First-principles data

Formula, Space group, System, Functional, Calculated E_gap [eV], experiment
MgTi5N6, No. 12, -, r²SCAN, 0.00, -
LaAgOSe, No. 129, -2% uniaxial deformation along [001], GGA-PBEsol, 1.20, -
Al3GaTe2SeS, No. 8, -, HSE06+D3(BJ), 1.58, -
strontium metagermanate, No. 221, -, HSE, 2.08, band gap 2.7 eV (cubic perovskite)
Ti4ZnC2Sb, No. 187, keeping the Ti4AuC2Sb lattice, HSE, 0.00, -
Ba4FeTa10O30, Imm2, -, HSE, 2.61, -
strontium molybdate(VI), No. 63, -, HSE, 5.45, -
C2H8BiGeNS4, No. 4, -, HSE, 2.84, -
MgZnO2, No. 31, -, RS-DDH, 4.60, Mg0.5Zn0.5O (alloy): band gap 4.5 eV (film)
NaTiOF3, No. 36, -, r2SCANh, 3.83, -
CaAl2As2, No. 166, sheared by +5.4% between the [1-100] and [11-20] axes, r²SCAN, 0.25, -
ZnIn2SnO6, No. 148, -, GGA-PBEsol, 1.07, -